Computed values

According to r²SCAN, a (100) film of HfO2 (about 7 Å thick) has a computed band gap of 4.30 eV. According to HSE, triclinic CeHf₇O₁₆ in P1̄, triclinic has a computed band gap of 3.83 eV. According to HSE, chalcopyrite zinc germanium arsenide has a computed band gap of 1.04 eV. In experiments on it, the band gap is 1.15 eV (chalcopyrite, 300 K). At the r²SCAN level, tetragonal ordered Ge₀.₅Si₀.₅S₂ in I4̄, tetragonal shows a computed band gap of 2.80 eV. According to rVV10, orthorhombic seleninyl fluoride in Pca2₁, orthorhombic has a computed band gap of 3.61 eV. According to r2SCAN+rVV10, monoclinic BaAu₂Sb₂ in P2₁/m, monoclinic has a computed band gap of 0.00 eV. According to HSE, a freestanding sheet of PbFCl-type PbFI (2 layers) has a computed band gap of 2.95 eV. According to rev-vdW-DF2, a freestanding sheet of Po₃Bi₂ has a computed band gap of 0.47 eV. According to r²SCAN, Ac5Th3Ti4N14 in P4mm has a computed band gap of 0.00 eV. At the HSE level, monoclinic BiCrBr₆ in C2, monoclinic shows a computed band gap of 2.50 eV. At the HSE level, stibiocolumbite (NbSbO₄) shows a computed band gap of 3.74 eV. In the lab, it shows a band gap of 3.1 eV (powder, diffuse reflectance). According to r²SCAN, orthorhombic Ca₃MgIn in Cmcm, orthorhombic has a computed band gap of 0.00 eV. At the HSE level, monoclinic C₁₇H₁₇N₃Zn in C2/c, monoclinic shows a computed band gap of 2.65 eV. At the G0W0 with spin-orbit coupling level, tetragonal MgCdZnAs₂ in P4₂/nmc, tetragonal shows a computed band gap of 0.69 eV. At the HSE level, YTiO in P4/nmm shows a computed band gap of 0.00 eV. At the r²SCAN level, monoclinic Au₂AlSn in P2₁/m, monoclinic shows a computed band gap of 0.00 eV.